- GaAl5P5As [Cm], -1% biaxial strain in the (001) plane: r2SCAN strain energy E_s 2.477 meV/atom, average in-plane normal stress (+ tensile, − compressive) -1.917 GPa
- Sc2Ni2Ge [Immm, no. 71]: r2SCAN ε_1 at 633 nm 1.3, imaginary part of the dielectric function at 633 nm 18
- Mn3Sb4(N2H4)2(OH)2S8 [P-1], (100) surface, ending in SbH2S over H: r2SCAN+rVV10 directionally averaged tensile surface stress 0.1 N/m
- L10 NiFe [P4/mmm, no. 123]: vdW-DF2 (remark: without LO-TO splitting) maximum zone-center phonon frequency (no LO-TO splitting) 256 1/cm
- Ca6PtO8 [Fm-3m, no. 225], neutral O monovacancy (6-fold site), periodic cell with 30 atoms: r2SCAN (remark: doubtful) reflectance at 589 nm 15.54 %, refractive index n (λ = 589 nm) 2.294, optical constant k at λ = 589 nm 0.121, refractive index n (λ = 193 nm) 1.235, optical constant k at λ = 193 nm 0.893
- corundum-type In2S3, biaxial ε_∥ = -1%, (11-20) plane: r2SCAN lowest zone-center optical phonon frequency (negative if imaginary) 65.62 1/cm
- Rh3Si [I4/mcm], (101) surface, 6.5 Å film: MACE-MPA-0 (machine-learned potential) E_surf 2.0 J/m^2
- HfZrAl4 [F-43m], Nb substituting for Zr, 1 in 4: r2SCAN unit-cell edge length a 7.433 Å, mean dopant-site bond length (CN = 16) 3.101 Å, relative variation of the volume per atom -1.379 %
- La2ZnGa3Al4 [P-4m2, no. 115]: r2SCAN imaginary dielectric function ε_2 (interband only) at 0.5 eV 36, imaginary dielectric function ε_2 (interband only) at 0.75 eV 51, imaginary dielectric function ε_2 (interband only) at 1 eV 49, imaginary dielectric function ε_2 (interband only) at 1.25 eV 34, imaginary dielectric function ε_2 (interband only) at 1.5 eV 32, imaginary dielectric function ε_2 (interband only) at 2 eV 28
- Al17O21N3 [P1, no. 1]: r2SCAN volume per atom 9 Å³ per atom
- Cs4AsBr [C2/c, no. 15]: r2SCAN+rVV10 avg. Bader vol. (Cs) 45.3 Å³, avg. Bader vol. (As) 62.7 Å³, avg. Bader vol. (Br) 42.7 Å³
- ordered Rb0.5Li0.5BeBr3 [R-3, no. 148]: HSE06 calculated energy band gap 6.0 eV
- IrPtNiSi3 [Pmm2, no. 25]: optB88-vdW density of electronic states g(E) within roughly 0.2 eV on either side of the Fermi level 0.414 states/eV per atom
- Ca3Ir3Ge8 [C2/m]: r2SCAN reflectance at 450 nm 51 %, reflectance at 550 nm 53 %, reflectance at 633 nm 55 %, reflectance at 650 nm 55 %
- Ni2Al3Si [I4/mmm, no. 139]: r2SCAN theoretical density 4.18 g/cm^3, decomposition energy (negative if stable) 185 meV/atom, cohesive energy E_c 4.47 eV atom⁻¹, D(E_F) 0.31 per eV per atom
- ordered Bi2Te2.5S0.5 [Cm, no. 8]: r2SCAN+rVV10 constant-volume specific heat capacity at 298 K 0.162 J g⁻¹ K⁻¹
- Ti2FeRh2Sn2 [R3m, no. 160], double counting: fixed, bands: r2scan, kelvin: 600: r2SCAN+DMFT at 600 K with a fixed double counting, paramagnetic paramagnetic DMFT band gap 0.0 eV, maximum single-axis long-lived local moment of the paramagnetic phase from DMFT 0.17 Bohr magnetons, max. local √⟨m_z²⟩ (DMFT) 1.69 Bohr magnetons
- Hf2ZnGa [P4/mmm]: PBEsol formation energy -0.3 eV atom⁻¹
- ordered TiGe0.75Si0.25 [P21/m, no. 11], tin dissolved at low concentration: r2SCAN (remark: it replaces Ge) enthalpy of dissolution per solute atom at saturation 1.27 eV, ΔV 8.5 Å³ per solute atom
- Ti7MoN8 [Fm-3m, no. 225]: r2SCAN reflectance at 450 nm 43 %, reflectance at 550 nm 75 %, reflectance at 633 nm 84 %, reflectance at 650 nm 84 %
- ordered In0.625Ga0.375As [R3m, no. 160]: BEEF-vdW (remark: doubtful: it includes the strain energy of another functional's geometry) formation energy -0.2 eV atom⁻¹
- C16H36Ag2N4O5(20-1) [C2, no. 5], top layer H, then H and CH5N, from the bulk band edges: r2SCAN+rVV10 surface ionization potential 4.7 eV
- Ti2P [P-62m, no. 189]: r2SCAN SC transition temperature (mu star = 0.10) 8.5 K, SC transition temperature (mu star = 0.16) 4.2 K
- ScCo6Ge4Si2 [P6/mmm, no. 191]: r2SCAN density of states at the Fermi energy 0.36 per eV per atom
- Al2(CN2)3(10-11) [R-3c, no. 167], top layer N, then CN, from the bulk band edges: r2SCAN E_vac − E_CBM 4.3 eV
- langasite-type Ca3Ga3TaSi2O14: SCAN bulk modulus 116 GPa
- C12H8BrCuN2 [P-1, no. 2]: r2SCAN+SOC spin-splitting energy ΔE (VB) 0.00 meV, spin-splitting parameter α of the valence band 0.00 eV Å, SOC-induced conduction-band spin splitting 0.00 meV, spin-splitting parameter α of the conduction band 0.00 eV Å
- Pb2Fe2OS2F2 [I4/mmm, no. 139], biaxial ε_∥ = -2%, (001) plane: r2SCAN+rVV10 (remark: doubtful: the run may have ended in a false, metastable or unconverged electronic or spin state) calculated energy band gap 0.0 eV
- V4CrNi [P4/mmm, no. 123]: PET-OMat-S (machine-learned potential) lowest zone-center optical phonon frequency (negative if imaginary) 106.5 1/cm
- Sr2Ta2O7 [Cmc21, no. 36], under uniaxial strain of -1.5% in the [010] direction: r2SCAN volume per atom 14 Å³ per atom; vs experiment: unstrained Sr2Ta2O7 (Cmc21): volume = 13.84 Å³/atom (diffraction)
- MgPtAsO6 [P-31c]: HSE06 maximum magnitude of the atomic-sphere moment μ(Pt) 0.22 Bohr magnetons, maximum magnitude of the atomic-sphere moment μ(O) 0.12 Bohr magnetons
- K2NaUSe4 [P2/m, no. 10]: r2SCAN+rVV10 shifted to the HSE06 gap refractive index at 589 nm for light polarized at 50° to a 2.27, refractive index (589 nm, 32° from c) 2.61, real part of the refractive index for E ∥ b at 589 nm 2.71